Benchmark for La3TiSb5 (P63/mcm)

Debye temperature
- calculated, r²SCAN+rVV10: 249 K
- measured: 223 K (calorimetric, relaxation calorimetry)

Lattice constant c
- calculated, PBEsol: 6.226 Å
- calculated, r2SCAN: 6.333 Å
- measured: 6.278 Å (295 K, powder X-ray diffraction)

Heat capacity at 300 K
- calculated, PBEsol, quasi-harmonic to first order, at constant pressure, with the electrons' part, if any: 224.1 J/(K mol La3TiSb5)
- calculated, a learned potential, quasi-harmonic to first order, at constant pressure, on a structure that the potential relaxed and DFT didn't: 222.3 J/(K mol La3TiSb5)
- measured: 224 J/(mol K) (heat capacity, single crystal, 300 K, relaxation calorimetry)

Lattice constant a
- calculated, r2SCAN: 9.605 Å
- calculated, PBEsol: 9.429 Å
- measured: 9.532 Å (295 K, powder X-ray diffraction)